GeS, nanosheet | WC | calculated smallest direct gap 1.925 eV
3C-SiC [F-43m], -1.2% uniaxial strain along [110] | HSE06@PBE | calculated smallest direct gap 5.645 eV; vs experiment: unstrained SiC (cubic, F-43m): smallest direct gap 6.0 eV (300 K)
InGaN2 [R-3m] | PBE+D3(BJ) | calculated smallest direct gap 0.619 eV; vs experiment: In0.5Ga0.5N (alloy, wurtzite, P63mc): band gap 1.75 eV (film, 295 K, optical absorption)
SrMg2Sb2 [P-3m1] | MS2 | calculated smallest direct gap 1.871 eV
AlB5N4P2 [Cm] | PBE0@PBE | calculated smallest direct gap 2.926 eV
LiF [Fm-3m], +1% biaxial strain in the (111) plane | GGA-PBEsol | calculated smallest direct gap 8.894 eV; vs experiment: unstrained LiF (Fm-3m): band gap 14.2 eV (single crystal, direct)
skippenite (Bi2Se2Te), nanosheet, 1 layer | PBE+D3(BJ) | calculated smallest direct gap 1.306 eV; vs experiment: bulk Bi2Se2Te (alloy, R-3m): band gap 0.25 eV (ARPES at 10-80 K)
rock-salt MgS, +3% uniaxial strain along [110], other dimensions held | HSE06@PBE | calculated smallest direct gap 4.534 eV